Within PBEsol with the coupling to phonons, MoTc2Si (Fm-3m) is found to have an electronic specific heat coefficient γ of 7.43 mJ/(mol K²).

Within r²SCAN, of the electrons alone, GaGeSiAs (R3m) is found to have a refractive index n of 3.542 and a linear birefringence of 0.096.

Within r²SCAN+rVV10, VS (Pmmn) is found to have a ρ of 4.39 g cm⁻³, an energy above the convex hull of competing phases of 112 meV/atom and an E_coh of 5.23 eV/atom. Experimentally, VS (phase not stated) has a density of 4.89 g/cm³.

Within DFT-r2SCAN, MgTcH8 (P-1) is found to have a computed smallest valence-to-conduction band separation at the same k-point of 3.06 eV.

C14 TaCr2 (at p = 10 GPa) was studied in DFT-PBEsol, where its lowest zone-center optical phonon frequency (negative if imaginary) equals 90.22 cm⁻¹.

Within PET-OMAD-S (machine-learned potential), hexagonal zinc telluride (P63mc) (at p = 3 GPa) is found to have an average κL at 300 K of 15.91 W/(m K), a basal-plane (⊥ c) lattice thermal conductivity at T = 300 K of 15.22 W/(m K), a κL,c(300 K) of 17.27 W/(m K) and an average lattice thermal conductivity of the isotopically pure crystal at 300 K of 16.71 W/(m K). Experimentally, ZnTe (F-43m) at ambient pressure has a thermal conductivity of 13.21 W/(m K) (295 K, photopyroelectric diffusivity and effusivity), a thermal conductivity of 0.18 W/(cm K) (300 K, lattice part) and a thermal conductivity of 18 W/(m K) (300 K).

Within PET-OMAD-S (machine-learned potential), CaGaGeH (P3m1) is found to have a c44 of 33.57 GPa, a νH of 0.244, a polycrystalline P-wave velocity of 4.681 km s⁻¹, a transverse acoustic velocity vT in polycrystalline form of 2.724 km s⁻¹ and an elastic-constant Debye temperature TD of 350.4 K.

Within LDA+U, BaAgSF (P4/nmm) is found to have an average electron effective mass of 0.35 m₀.

Within DFT-PBEsol, half-Heusler TiNiSi is found to have an average electron effective mass of 0.85 m₀.

Within a study of an altermagnet's splitting in HSE06 (with r²SCAN's k-mesh correction), CaGeIrO5 (C2/c) is found to have a HSE06 mean altermagnetic band splitting of 0.050 eV.

Bi4O3(PO4)2 (P1) was studied in DFT-PBE, where its computed band gap Eg equals 2.50 eV.

Within DFT-r2SCAN, MgMnAu2 (Fm-3m) is found to have a ρ of 11.60 g cm⁻³, an E_coh of 3.40 eV/atom and an electronic DOS g(EF) of 0.354 per eV per atom.

MnAs (manganese monoarsenide) (Pnma) was studied in DFT-PBE, where its ρ equals 7.56 g cm⁻³, its energy above the convex hull of competing phases equals -54 meV/atom, its E_coh equals 3.68 eV/atom and its electronic DOS g(EF) equals 0.56 per eV per atom. Measurements on MnAs (hexagonal, P63/mmc) find a density of 6.2 g/cm³ (X-ray diffraction).

Cu6GaAl (Pmm2) was studied in DFT-r2SCAN, where its ρ equals 8.21 g cm⁻³, its energy above the convex hull of competing phases equals 2 meV/atom, its E_coh equals 3.88 eV/atom and its electronic DOS g(EF) equals 0.30 per eV per atom.

Within DFT-r2SCAN, Ba2Pd (Pnma) is found to have a ρ of 4.87 g cm⁻³, an E_coh of 3.15 eV/atom and an electronic DOS g(EF) of 0.57 per eV per atom.

Within r²SCAN+rVV10, As4O6 (arsenious oxide) (I-43m) is found to have a ρ of 3.45 g cm⁻³, an energy above the convex hull of competing phases of 87 meV/atom and an E_coh of 4.15 eV/atom. In experiments on As4O6 (amorphous), the density is 3738 kg/m³ (298 K). In experiments on As4O6 (arsenolite, Fd-3m), the cohesive energy is 4.1007 eV per atom (0 K).

Within DFT-r2SCAN, LiCoNiSn (F-43m) is found to have a formation energy from the elements of -0.10 eV/atom.

CoMnF4 (P2/m) was studied in r²SCAN+U, where its average volume per atom equals 12.3 Å^3/atom.

BaIr2B2 (Fddd) was studied in DFT-PBE, where its ρ equals 11.10 g cm⁻³, its E_coh equals 6.32 eV/atom and its electronic DOS g(EF) equals 0.24 per eV per atom.

Within DFT-r2SCAN, MgPd2Sn2 (P-4m2) is found to have an average volume per atom of 23.5 Å^3/atom.

Within r²SCAN+rVV10, Be(NH2)Br (C2221) is found to have an average volume per atom of 12.6 Å^3/atom.

SmGa4 (I4/mmm) was studied in DFT-r2SCAN (remark: 4f moments left out), where its magnetization M equals 0.00 μB per atom.

PbCN2 (lead carbodiimide) (R-3m) was studied in PET-OMAD-S (machine-learned potential), where its average volume per atom equals 17.2 Å^3/atom. In the lab, PbCN2 (Pna21) shows a volume of 15.75 Å³/atom (diffraction).

Within DFT-PBE, Cd4Hg2SeS5 (P3m1) (+4.5% biaxial strain in the (11-20) plane) (remark: doubtful: it includes the strain energy of another functional's geometry) is found to have a strain energy of 4.186 meV/atom.